r2SCAN meta-GGA predicts that PtHf (Pnma, #62) has a ΔE$_{hull}$ of 20 meV/atom, a crystal binding energy relative to isolated atoms of 7.22 eV per atom, a DOS at the Fermi level of 0.59 per eV per atom, a bare linear specific-heat coefficient γ$_b$ of 2.80 mJ/(mol K²), a mass density of 16.64 g/cc and a ΔE$_f$ with SOC of -1.202 eV per atom. As measured, PtHf (Cmcm) has a formation enthalpy of -226 kJ/mol, or -1.171 eV/atom (experimental value quoted from Gachon et al.).
r2SCAN meta-GGA gives Mg$_5$LaSr$_4$ (P4/mmm, #123) a ΔE$_{hull}$ of 38 meV/atom, a crystal binding energy relative to isolated atoms of 2.02 eV per atom, a DOS at the Fermi level of 0.86 per eV per atom, a bare linear specific-heat coefficient γ$_b$ of 20.2 mJ/(mol K²) and a mass density of 2.83 g/cc.